| Compound | Symmetry | System | Theory | Remark | Result | lab value |
|---|---|---|---|---|---|---|
| C8H20I4N4Zn | P-1, No. 2 | - | r2SCAN+rVV10 | - | principal EFG component Vzz at the Zn site 4.42 ×10²¹ V/m²; (Vxx − Vyy)/Vzz at the Zn site 0.12; modulus of the zinc nuclear quadrupole coupling e²Qq/h 13.0 MHz; highest pure quadrupole resonance frequency of zinc 3.90 MHz | - |
| Ga2Si2O7 | P21/c, No. 14 | - | HSE06 hybrid DFT | - | ε∞ 2.93; lowest Γ-point optical vibrational wavenumber 101 cm⁻¹; top of the phonon spectrum at Γ with the LO–TO correction applied 1236 cm⁻¹ | - |
| ordered Sr0.5Ca0.5I0.25Br1.75 | Cm, No. 8 | - | HLE17 | - | directional harmonic mean hole mass ⟨1/mh*⟩⁻¹ 1.706 m_e | - |
| Ti2MnRh2CuGa2 | P-4m2, No. 115 | - | r2SCAN meta-GGA | - | compression modulus 196 GPa | - |
| molybdenum disilicide | Pnma, No. 62 | - | HSE06 hybrid DFT | - | N(E) within ~0.4 eV of EF 0.065 states/eV per atom | - |
| MgZrCu2 | P63/mmc, No. 194 | - | r2SCAN meta-GGA | - | density of states at the Fermi level 0.52 per eV per atom | - |
| Cd3In3P3SeS2 | Cm, No. 8 | - | DFT-LDA | doubtful: it includes the strain energy of another functional's geometry | formation energy -0.40 eV atom⁻¹ | - |
| 4H-silicon carbide | - | Si–O complex (Si_C–O_C) | HSE06 hybrid DFT | shallow levels aren't counted | max. stable charge state 2 e; min. stable charge state 0 e | - |
| barium selenide | Pm-3m, No. 221 | - | r2SCAN+rVV10 | - | elastic shear modulus 23.2 GPa; Young's modulus E 59.4 GPa; Poisson's ratio 0.28; theoretical density 5.82 g/cm³; bulk modulus B 45.4 GPa; elastic anisotropy index Aᵁ 2.5 | BaSe (B1, Fm-3m): density 5.02 g/cm³; BaSe (Fm-3m): bulk modulus 41.5 GPa |
| ordered W0.5Mo0.5Te2 | R3m, No. 160 | - | r2SCAN+rVV10 | - | lowest Γ-point phonon frequency excluding acoustic modes (imaginary reported as negative) 20.18 cm⁻¹ | - |
| Zr2Co3Ge | P63/mmc | - | r2SCAN meta-GGA | - | V/N 14.1 Å³/atom | - |
| Ca2Sb(103) surface | I4/mmm, No. 139 | top layer Ca, then Ca and Sb | r2SCAN+rVV10 | - | work function 2.77 eV | - |
| TaSeS | Pm, No. 6 | - | r2SCAN+D3(BJ) | - | formation energy -1.09 eV atom⁻¹ | - |
| chromium dioxide | Pbcn, No. 60 | - | r2SCAN meta-GGA | - | formation energy -2.15 eV atom⁻¹ | CrO2 (P42/mnm): formation enthalpy -139 kcal/mol (298 K) |
| Ta2Si on Si(111), with segregated Ti | - | - | r2SCAN with HSE06 band edges | this method failed its lab check | n-type Schottky barrier 0.50 eV; p-type Schottky barrier 0.62 eV | - |
| zirconium molybdate | C2/m, No. 12 | - | vdW-DF-cx | - | V/N 14.9 Å³/atom | ZrMo2O8 (C2/c): volume 13.00 Å³/atom (diffraction) |
| orthorhombic perovskite TbRhO3(100) surface | - | top layer 2 O, then Tb, from the bulk band edges | HSE06 hybrid DFT | 4f levels left out | E_vac − E_VBM 5.65 eV | - |
| scheelite SrWO4 | I41/a | +1.5% shear strain between [001] and [100] | vdW-DF | - | strain energy 0.347 meV/atom; shearing stress (τ) 0.477 GPa | - |
| Al4NP3 | P3m1 | - | GFN1-xTB (tight binding) | - | lowest Γ-point phonon frequency excluding acoustic modes (imaginary reported as negative) 71.36 cm⁻¹ | - |
| amorphous Zn51Sn49 oxide | - | - | r2SCAN+rVV10 | a learned potential made the glass | ⟨Z*⟩ of O -2.07 e; ⟨Z*⟩ of Sn 4.00 e; ⟨Z*⟩ of Zn 2.19 e | - |
| Mg2AlCr3S8 | R-3m, No. 166 | at 300 K | r2SCAN meta-GGA | - | a-axis lattice thermal conductivity 19 W/mK; phonon thermal conductivity along b 19 W/mK; lattice thermal conductivity along the c axis 17 W/mK | - |
| Ca6CuGa5 | Cmmm, No. 65 | - | r2SCAN meta-GGA | - | real part ε1 of the complex permittivity for 633 nm light -9.0; imaginary part of the dielectric function at 633 nm 11 | - |
| Ag2GeTe2S | Cmc21 | - | evGW0@r2SCAN | - | computed band-gap energy 0.68 eV | - |
| wurtzite-derived beryllium silicon nitride | - | Al substituting for Si, in the growth that favours it most | r2SCAN with HSE06 band edges | further charges may be stable | defect formation energy of the 0 charge state for EF at the valence band edge 2.70 eV; defect formation energy of the -1 charge state for EF at the valence band edge 3.52 eV | - |
| a-ZTO (Zn:Sn = 64:36) | - | - | r2SCAN+rVV10 | a learned potential made the glass; this method failed its lab check; its conductivities tend to be low | κAF at 100 K 0.461 W/mK; κAF at 150 K 0.605 W/mK; κAF at 200 K 0.703 W/mK; κAF at 250 K 0.770 W/mK; κAF at 400 K 0.871 W/mK; κAF at 500 K 0.901 W/mK | - |
| Li2CoSnS4 | Pc | Zn substituting for Li (site 2 of 2), 1 in 8 | HSE12s | - | computed largest energy gap near the Fermi level 2.239 eV; computed energy gap between occupied and unoccupied states 0.398 eV; total spin moment per cell 11 μB; max. atomic spin moment ms 2.697 μB | undoped Li2CoSnS4 (monoclinic, Pc): band gap 2.42 eV |
| NbBr4 | C2/m | holes | r2SCAN + SOC | The undoped crystal's own electrons and holes change the coefficient by 10 μV/K or more up to 10¹⁸ per cm³ at 600 K and up to 10¹⁹ at 900 K, and the second set's often at heavier doping and lower temperature too. Those values, of which some even have their sign reversed, hang on the gap, and on giving electrons and holes the same relaxation time. r2SCAN usually makes a gap too narrow. HSE06 gives these bands a gap of 1.75 eV; The holes are so heavy that they may hop rather than move in bands, which the calculation assumes | Seebeck coefficient at 900 K and a carrier concentration of 1e+18 cm⁻³ -479 μV/K; Seebeck coefficient at 900 K and a carrier concentration of 1e+19 cm⁻³ 239 μV/K; Seebeck coefficient at 900 K and a carrier concentration of 1e+20 cm⁻³ 398 μV/K; Seebeck coefficient at 900 K and a carrier concentration of 1e+21 cm⁻³ 202 μV/K | - |
| Li2Ni3SbO8 | R-3, No. 148 | - | r2SCAN+U | - | computed minimum direct band gap 1.05 eV; computed energy gap including spin-orbit interaction 0.76 eV | - |
| AuInSn2 | P4mm, No. 99 | - | HSE06 hybrid DFT | - | V/N 23.9 Å³/atom | - |
| ditungsten boride | I4/mcm, No. 140 | - | r2SCAN meta-GGA | - | formation energy -0.27 eV atom⁻¹ | formation enthalpy -65.3 kJ/mol, or -0.226 eV/atom (tetragonal C16 CuAl2-type, 298 K) |
| Y8C2BiPb3 | Amm2, No. 38 | - | DFT (PBEsol) | - | lowest Γ-point phonon frequency excluding acoustic modes (imaginary reported as negative) 63.23 cm⁻¹ | - |
| PtCu4Au2 | I4/mmm | - | r2SCAN meta-GGA | - | unscreened plasma frequency 5.77 eV; square root of the mean-square Fermi velocity 7.86 ×10⁵ m/s; ρ0λ product 12.3 ×10⁻¹⁶ Ω m²; minimum plasma frequency 5.63 eV; highest plasma frequency ωp in any direction 6.03 eV; product of resistivity and electron mean free path along the most favourable axis 11.0 ×10⁻¹⁶ Ω m² | - |